Simulation summary

[r2SCAN+rVV10] Ba₂CaAl₂P₄ (No. 12): root mean square displacement (RMSD) of Al along the crystallographic a axis at 298 K = 0.088 angstrom, root-mean-square displacement of aluminum atoms along b at 298 K = 0.086 angstrom, rms displacement of Al along c at 298 K = 0.095 angstrom, root mean square displacement (RMSD) of P along the crystallographic a axis at 298 K = 0.091 angstrom, root-mean-square displacement of phosphorus atoms along b at 298 K = 0.087 angstrom, rms displacement of P along c at 298 K = 0.090 angstrom
[r2SCAN+U] BaYMnO₄ (No. 62): net magnetization = 0.00 μB/atom
[r2SCAN] Ca₂YMgSe₄ (No. 10): stiffness coefficient c46 = 13.5 GPa
[HSE06] W₄C₃ (No. 139): computed VBM–CBM gap = 0.00 eV
[DD-r2SCANH with spin-orbit coupling] RhSbSe (P213): DD-r2SCANH minimum direct gap minus fundamental gap = 0.36 eV
[r2SCAN+rVV10] non-crystalline aluminum niobium oxide (Nb/(Al+Nb) = 0.16) (remark: a learned potential made the glass; this method failed its lab check; its conductivities tend to be low): Allen–Feldman thermal conductivity κAF at 300 K = 1.34 W/m·K, 300 K thermal diffusivity = 0.534 mm²/s
[HSE06] O3-NaRhO₂ (No. 166): volume per atom = 10.7 Å3/atom; vs expt.: volume 10.75 Å³/atom (diffraction)
[r2SCAN+D3(BJ)-ATM] RhClIBr (C2): heat of formation = -0.76 eV/atom
[r2SCAN] Sr₂PdPt₂ (No. 71): plasma frequency = 3.15 eV, rms Fermi velocity ⟨v_F²⟩^(1/2) = 4.64 ×10⁵ m/s, electrical resistivity times electron MFP = 25.8 ×10⁻¹⁶ Ω m², min. plasma freq. = 2.45 eV, maximum Drude plasma frequency = 3.59 eV, best-axis ρλ = 17.9 ×10⁻¹⁶ Ω m²
[r2SCAN+rVV10] Rb₂OsBr₅Cl (No. 107): net magnetization = 0.00 μB/atom
[r2SCAN] calcium difluoride (No. 225), oxygen incorporated on the fluorine sublattice adjacent to lanthanum incorporated on the calcium sublattice (remark: the host may rearrange around La_Ca–O_F(-2)): (0/−2) defect level above the top of the valence band = 8.11 eV
[r2SCAN with HSE06 band edges] Sr₇GeN₆ (No. 60), strontium self-interstitial, in equilibrium with the phases into which the crystal would decompose (remark: further charges may be stable): defect formation energy of the +2 charge state for EF at the valence band edge = -0.37 eV, defect formation energy of the +1 charge state for EF at the valence band edge = 1.73 eV, defect formation energy of the 0 charge state for EF at the valence band edge = 3.88 eV
[r2SCAN] RuRhAl₂ (No. 123): ε2 at 3 eV excluding the intraband (Drude) term = 10, ε2 at 5 eV excluding the intraband (Drude) term = 5.1
[EAM (force field)] CoPtCu₆ (No. 187): C44 = 42.38 GPa, Poisson's ratio (Hill) = 0.334, longitudinal sound velocity vl (polycrystalline) = 4.390 km s⁻¹, aggregate shear-wave velocity VS = 2.193 km s⁻¹, Debye temperature (elastic) = 323.1 K
[r2SCAN+rVV10 with HSE06 band edges] ZnSiSb2 (I-42d), interstitial Sb: ZPL of the conduction-band-to-defect transition (initial charge state 0) = 0.64 eV, lattice reorganization energy λ (e⁻ capture, initial q = 0) = 0.23 eV, vertical emission energy for radiative electron capture by the 0 state = 0.41 eV, PL band width W(300 K) for electron capture by the 0 state = 0.26 eV
[r2SCAN and r2SCAN+rVV10] Ba₅Bi₂O₂ (No. 123): static k value = 31.9
[r2SCAN] CuPdAu₂Ni₂Sn₄ (No. 156), 2 + 2 superlattice: heat of formation = -0.13 eV/atom
[HSE06] Sr₄PtO₆(10-11) slab (No. 167), O-terminated, with 2 Sr beneath, from the bulk band edges: VBM depth below vacuum = 3.77 eV
[r2SCANh] Y₁₆Zn₇PdS₃₂ (No. 215): ρ_calc = 3.78 g/cc, decomposition energy (negative if stable) = 89 meV atom⁻¹
[r2SCAN] ordered Hf₀.₅Ti₀.₅PdSn (No. 6): E_above_hull = 6 meV atom⁻¹, E_coh = 4.99 eV/atom, ρ_calc = 9.20 g/cc, ΔEf with SOC = -0.697 eV/atom
[vdW-DF-cx] InSiTe₃ (No. 162): ρ_calc = 5.75 g/cc, decomposition energy (negative if stable) = -55 meV atom⁻¹
[r2SCAN] Sr₂Au₆GaSi (No. 166): stiffness coefficient c11 = 121 GPa, stiffness coefficient c12 = 64.5 GPa, stiffness coefficient c13 = 69.8 GPa, stiffness coefficient c33 = 100 GPa, stiffness coefficient c44 = 21.7 GPa, stiffness coefficient c14 = -11.1 GPa
[r2SCAN] Cu₂CdSiTeSe₃ (No. 8), at 300 K: lattice thermal conductivity (kL) = 3.2 W/m·K, lattice thermal conductivity without isotope scattering = 3.3 W/m·K, κ_lat (grain size 100 nm) = 1.5 W/m·K, phonon thermal diffusivity Dph = 2.0 mm²/s, isochoric heat capacity per unit volume = 1.64 MJ/(m³ K), Cv-weighted anharmonic phonon linewidth as % of frequency = 3.3
[HSE06] BaSrAs6 (Cm): computed VBM–CBM gap = 0.00 eV
[HSE06] non-crystalline ZrSiO (atomic ratio Zr:Si:O = 16.7:16.7:66.7), electrons trapped by the film itself, mean over sites (remark: this method missed its lab check; a learned potential made the glass; only 3 of 6 sites gave a value; often inside a band): vertical trap level above the valence band edge for q = -1 → -2 = 6.10 eV, vertical charge transition level below the CBM, charge -1 to -2 = -0.62 eV
[r2SCAN+rVV10] SrNiSb (No. 194): plasma frequency = 4.02 eV, rms Fermi velocity ⟨v_F²⟩^(1/2) = 4.70 ×10⁵ m/s, electrical resistivity times electron MFP = 16.7 ×10⁻¹⁶ Ω m², min. plasma freq. = 1.31 eV, maximum Drude plasma frequency = 4.83 eV, best-axis ρλ = 12.0 ×10⁻¹⁶ Ω m²
[r2SCAN+DMFT at 600 K with a fixed double counting] Ti₄Co₆Rh₂In₃Ge (No. 166), double counting: fixed, bands: r2scan, kelvin: 600: magnetic-ion character at the poorer band edge in DMFT, set to 0 if gapless or if a wide band determines the gap = 0.00 %
[r2SCAN with HSE06 band edges] dicesium oxalate (No. 14), nitrogen incorporated on the oxygen sublattice, site 4e at 0.23 0.05 0.33: (+1/0) defect level above the top of the valence band = 2.98 eV, (+1/0) defect level below the bottom of the conduction band = 2.93 eV, (0/−1) defect level above the top of the valence band = 3.13 eV, (0/−1) defect level below the bottom of the conduction band = 2.79 eV
[r2SCAN] TaMn₂Al₅ (No. 139): principal EFG component Vzz at the Ta site = -7.47 ×10²¹ V/m², electric field gradient asymmetry η at the tantalum nucleus = 0.00, magnitude of the Ta quadrupole coupling constant = 572 MHz, Ta NQR frequency ν_NQR (highest line) = 123 MHz, principal EFG component Vzz at the Mn site = 4.35 ×10²¹ V/m², electric field gradient asymmetry η at the manganese nucleus = 0.00
[HSE06] KLaTi₂O₆ (No. 44): computed lowest direct band-gap energy E_dir = 3.549 eV
[r2SCAN+rVV10] film of Pd(001) on TiO₂(110) (brookite structure) (remark: this method failed a lab check: a work of adhesion's change between two substrates): interfacial cleavage energy = 1.18 J m⁻², Wad (capped at 2γ_metal) = 1.18 J m⁻², contact angle = 116 °
[r2SCAN+rVV10 shifted to the HSE06 gap] CuSb₂F₈ (No. 12): photon energy at which the direct absorption coefficient reaches 1 μm⁻¹ = 3.59 eV, computed absorption onset relative to the band gap = 0.03 eV, photon energy at which the direct absorption coefficient reaches 10 μm⁻¹ = 3.87 eV, direct absorption coefficient at 589 nm = 0.00 per μm, photovoltaic efficiency limit of a 0.5 μm film from direct optical transitions = 0.8 %